Calculated properties

PBE+D3(BJ) predicts that Ge2SiN4 in Pm (remark: doubtful) has a harmonic mean of the directional hole effective masses of 1.344 mₑ.
PBEsol predicts that Zr4TlC3 in R-3m has a phonon-limited resistivity along the most conductive direction at room temperature of 16.67 uOhm cm, an electrical resistivity anisotropy ratio (max/min) of 1.79, a ρ_ph(77 K) from Ziman's resistivity formula of 2.37 uOhm cm, a phonon-limited TCR at room temperature of 0.42 % per K, a Drude scattering time τ at room temperature of 23.0 fs and an unscreened plasma energy ħω_p calculated with the PBEsol functional of 3.30 eV.
r2SCAN gives Cd₂Pt₃O₈ in P6₃mc a density of 9.32 g cm⁻³, a decomposition energy ΔE_d (compound minus competing phases) of 64 meV atom⁻¹ and an E_coh per atom of 4.05 eV/atom.
PBEsol predicts that sodium iron arsenide in P4/nmm has a calculated bandgap of 0.00 eV.
r2SCAN+U predicts that RbBaNiO₃ in P2₁/m has a heat of formation of -1.76 eV/atom.
r2SCAN predicts that BaIr₂P₂ in I4/mmm has a density of 9.70 g cm⁻³, an E_coh per atom of 5.59 eV/atom and an electronic density of states at the Fermi level N(E_F) of 0.49 per eV per atom.
PBE+SOC predicts that zinc telluride has a calculated bandgap of 1.07 eV. Experiment gives it a band gap of 2.26 eV (bulk).
PBEsol+DMFT at 600 K with a fixed double counting, paramagnetic predicts that Ti3Se4 in P63/m has a DMFT mass renormalization of 1.3, a Sommerfeld constant per formula unit calculated within DMFT of 8.7 mJ/(mol K²), a highest DMFT-calculated instantaneous local moment along the quantization axis of 1.61 Bohr magnetons and a largest dynamically screened local magnetic moment along a single axis in the paramagnetic phase (DMFT) of 0.2 Bohr magnetons.
r2SCAN gives cobalt(II) metavanadate in C2 a density of 2.17 g cm⁻³, a decomposition energy ΔE_d (compound minus competing phases) of 51 meV atom⁻¹ and an E_coh per atom of 5.65 eV/atom.
r2SCAN+rVV10 predicts that KCuZrSe3 in Cmcm has an energy to release solid Se of 1.42 eV per Se atom and a weight loss as selenium in the first decomposition step of 12.2 %.
r2SCAN gives Cs₂LiLaSb₂ in P4̄m2 a calculated bandgap of 1.77 eV.
PBEsol with the coupling to phonons predicts that LaRhSbO in P4/nmm has a linear specific heat coefficient of 5.29 mJ/(mol K²).
r2SCAN gives silicon(IV) oxide in P3₁21 a volume of 16.4 Å³/atom. Experimentally, SiO2 (P41212) has a volume of 14.27 Å³/atom (296 K, diffraction).
r2SCAN+rVV10 predicts that KMn₂PS in I4mm has a max. AM spin splitting of 0.85 eV, an average altermagnetic spin splitting of 0.403 eV and an E(lowest non-altermagnetic order) − E(lowest altermagnetic order) of 4.8 meV per magnetic atom.
PBE gives calcium monoselenide in Fm3̄m (lattice fixed to that of CaS) a static relative permittivity of 10.5. Experiment gives unstrained CaSe (Fm-3m) a static permittivity of 7.8.
r2SCAN predicts that Ca₄PrPd₂Cd₃ in P4/mmm has a heat of formation of -0.48 eV/atom.